First-principles data

KSb (space group No. 14) by r²SCAN0 => unit-cell parameter a 7.230 angstrom, b 6.931 angstrom, c 13.458 angstrom, β 115.24 ° [lab value: a = 7.156, b = 6.917, c = 13.355 Å (diffraction, on the paper's own axes)]
MgSrO4 (space group No. 5) by HSE06 => unit-cell parameter a 6.492 angstrom, b 3.818 angstrom, c 6.645 angstrom, mass density 3.966 g/cc, ⟨d_NN⟩ 1.748 angstrom, β angle of the conventional unit cell 116.6 °
ZnPdLa2As2O2 (space group No. 115), +0.8% (110) biaxial strain by r2SCAN => unit-cell parameter a 4.111 angstrom, c 8.982 angstrom, mass density 6.910 g/cc, ⟨d_NN⟩ 2.465 angstrom, distance from arsenic to the closest atom in its first coordination shell 2.543 angstrom, maximum first-shell bond length around arsenic 2.543 angstrom
Ca2IrNiO6 (space group C2/m), Ru substituting for Ir, 1 in 4 by r2SCAN => unit-cell parameter a 9.355 angstrom, b 5.408 angstrom, c 5.463 angstrom, average of the 6 shortest interatomic distances from the doping site 1.940 angstrom, relative change in volume per atom -0.349 %
vacancy-ordered double perovskite Rb2ZrCl6 (space group Fm-3m) by HSE06 => unit-cell parameter a 10.37 angstrom, mass density 2.830 g/cc, ⟨d_NN⟩ 2.732 angstrom [lab value: a = 10.2 Å (K2PtCl6 type (J1_1)), density 2.94 g/cm³ (298 K)]
Ti3Fe4Si (space group No. 229) by r2SCAN => unit-cell parameter a 5.762 angstrom, mass density 6.858 g/cc, ⟨d_NN⟩ 2.495 angstrom, distance from titanium to the closest atom in its first coordination shell 2.495 angstrom, maximum first-shell bond length around titanium 2.495 angstrom
SrMgPd4Sn2 (space group R-3m) by r2SCAN => unit-cell parameter a 4.541 angstrom, c 27.05 angstrom, mass density 7.990 g/cc, ⟨d_NN⟩ 2.725 angstrom
In2CdSiO6 (space group No. 146) by r2SCAN => unit-cell parameter a 5.412 angstrom, c 26.47 angstrom, mass density 6.917 g/cc, ⟨d_NN⟩ 1.911 angstrom
HgCd5S6 (space group No. 3) by r2SCAN => unit-cell parameter a 5.897 angstrom, b 5.897 angstrom, c 9.318 angstrom
Sc2CoO (space group No. 166) by r2SCAN => unit-cell parameter a 3.107 angstrom, c 19.46 angstrom, mass density 5.050 g/cc, ⟨d_NN⟩ 2.345 angstrom, distance from scandium to the closest atom in its first coordination shell 2.265 angstrom, maximum first-shell bond length around scandium 2.265 angstrom
marcasite-type iron diselenide (space group No. 58) by PBE+D3 => unit-cell parameter a 4.745 angstrom, b 5.718 angstrom, c 3.559 angstrom [lab value: a = 4.801, b = 5.787, c = 3.586 Å (single crystal, on the paper's own axes)]
Zn2Cu2Ca3P4 (space group No. 164), -1.5% axial strain in the [0001] direction by r2SCAN => unit-cell parameter a 4.024 angstrom, c 14.46 angstrom, mass density 4.112 g/cc, ⟨d_NN⟩ 2.531 angstrom, distance from zinc to the closest atom in its first coordination shell 2.424 angstrom, maximum first-shell bond length around zinc 2.499 angstrom [lab value: unstrained Zn2Cu2Ca3P4 (P-3m1): a = 4.034, c = 14.604 Å (diffraction)]
Al4Ir5W (space group No. 123) by r2SCAN => unit-cell parameter a 2.922 angstrom, c 16.01 angstrom, mass density 15.21 g/cc, ⟨d_NN⟩ 2.593 angstrom
YRbO2 (space group No. 166) by PBEsol => unit-cell parameter a 3.462 angstrom, c 19.34 angstrom, mass density 5.121 g/cc, ⟨d_NN⟩ 2.447 angstrom, distance from oxygen to the closest atom in its first coordination shell 2.299 angstrom, maximum first-shell bond length around oxygen 2.299 angstrom [lab value: a = 3.48, c = 19.5 Å (α-NaFeO2 type)]
tantalum disulphide (TaS2) (space group No. 166) by r²SCAN+D3(BJ) => unit-cell parameter a 3.363 angstrom, c 35.88 angstrom, mass density 6.947 g/cc, ⟨d_NN⟩ 2.465 angstrom, distance from sulfur to the closest atom in its first coordination shell 2.465 angstrom, maximum first-shell bond length around sulfur 2.465 angstrom [lab value: a = 3.32 Å (γ, C19 type, X-ray diffraction); TaS2 (hexagonal, P63/mmc): density 6.86 g/cm³]
ReMoTaSe6, substitutional arsenic impurity at the selenium site (next to 1 Mo and 2 Re) in a sheet, 1/18 substitution by HSE06 => unit-cell parameter a 3.309 angstrom, b 17.20 angstrom, out-of-plane distance between the outermost atoms 3.383 angstrom, average of the 3 shortest interatomic distances from the doping site 2.522 angstrom, relative change in area per atom 0.267 %
rutile iron difluoride by OFR2 => unit-cell parameter a 4.620 angstrom, c 3.331 angstrom [lab value: a = 4.7, c = 3.3 Å (rutile)]
Nb2BAs (space group No. 194) by r2SCAN => unit-cell parameter a 3.386 angstrom, c 12.01 angstrom
LaFe2Si (space group C2/m) by r2SCAN => unit-cell parameter a 7.103 angstrom, b 4.101 angstrom, c 5.680 angstrom, mass density 6.153 g/cc, ⟨d_NN⟩ 2.508 angstrom, average distance between Si and its 6 nearest neighbours 2.386 angstrom
Al2Mo5C2N (space group No. 166), under 5 GPa by r2SCAN => unit-cell parameter a 2.968 angstrom, c 48.76 angstrom, mass density 7.659 g/cc, ⟨d_NN⟩ 2.237 angstrom, distance from molybdenum to the closest atom in its first coordination shell 2.076 angstrom, maximum first-shell bond length around molybdenum 2.166 angstrom
ZnHg4Se2Te3 (space group No. 160) by r2SCAN => unit-cell parameter a 4.470 angstrom, c 55.03 angstrom, mass density 7.369 g/cc, ⟨d_NN⟩ 2.717 angstrom, distance from mercury to the closest atom in its first coordination shell 2.659 angstrom, maximum first-shell bond length around mercury 2.809 angstrom
OsBa2HO6 (space group No. 8), substitutional rubidium impurity at the barium site, 1/10 substitution by r2SCAN (remark: not the ground state) => unit-cell parameter a 8.003 angstrom, b 9.054 angstrom, c 5.498 angstrom, average of the 10 shortest interatomic distances from the doping site 2.966 angstrom, relative change in volume per atom 0.725 %
Zr2HfNbSe8 (space group C2/m), -1% biaxial strain in the (100) plane by r²SCAN+rVV10 => unit-cell parameter a 12.36 angstrom, b 7.327 angstrom, c 8.820 angstrom, mass density 6.216 g/cc, ⟨d_NN⟩ 2.637 angstrom, distance from niobium to the closest atom in its first coordination shell 2.617 angstrom
uranium monoarsenide (UAs) (space group No. 225) by PBEsol => unit-cell parameter a 5.685 angstrom, mass density 11.31 g/cc, ⟨d_NN⟩ 2.842 angstrom [lab value: a = 5.77 Å (NaCl type), density 10.77 g/cm³ (face-centred cubic)]
AlGaCu2Pd2Zr2 (space group No. 115), substitutional indium impurity at the palladium site, 12.5% In doping by r2SCAN => unit-cell parameter a 4.488 angstrom, c 6.363 angstrom, average of the 8 shortest interatomic distances from the doping site 2.872 angstrom, relative change in volume per atom 1.710 %
Mo2TiSi2C5 (space group No. 160) by r2SCAN => unit-cell parameter a 3.169 angstrom, c 40.70 angstrom
Zn2Cd2SSe3 (space group No. 38) by HSE06 => unit-cell parameter a 4.109 angstrom, b 8.267 angstrom, c 11.81 angstrom, mass density 5.170 g/cc, ⟨d_NN⟩ 2.475 angstrom
Nb2SrBa3O9 (space group No. 164), substitutional scandium impurity at the barium site (12-fold site), 1/9 substitution by r2SCAN (remark: doubtful: the cell's symmetry or starting geometry may have kept it from a lower structure) => unit-cell parameter a 5.982 angstrom, c 7.297 angstrom, average of the 12 shortest interatomic distances from the doping site 2.770 angstrom, relative change in volume per atom -3.800 %
indium gallium zinc oxide (InGaZnO4) (space group No. 160) by r2SCAN => unit-cell parameter a 3.319 angstrom, c 25.81 angstrom, mass density 6.351 g/cc, ⟨d_NN⟩ 1.986 angstrom [lab value: InGaZnO4 (amorphous): density 5.9 g/cm³ (film, X-ray reflectivity)]
HgIn2Se4 (space group I-4) by LAK => unit-cell parameter a 6.059 angstrom, c 11.853 angstrom [lab value: a = 5.764, c = 11.8 Å]
NaB15 (space group No. 74) by r²SCAN+rVV10 => unit-cell parameter a 5.831 angstrom, b 10.255 angstrom, c 8.417 angstrom [lab value: a = 5.847, b = 10.298, c = 8.415 Å (diffraction, on the paper's own axes)]
Ge3Si4C3 (space group R3m), +3% uniaxial strain along [11-20] by r2SCAN => unit-cell parameter a 3.449 angstrom, c 43.76 angstrom, mass density 3.981 g/cc, ⟨d_NN⟩ 1.991 angstrom, distance from silicon to the closest atom in its first coordination shell 1.883 angstrom, maximum first-shell bond length around silicon 2.395 angstrom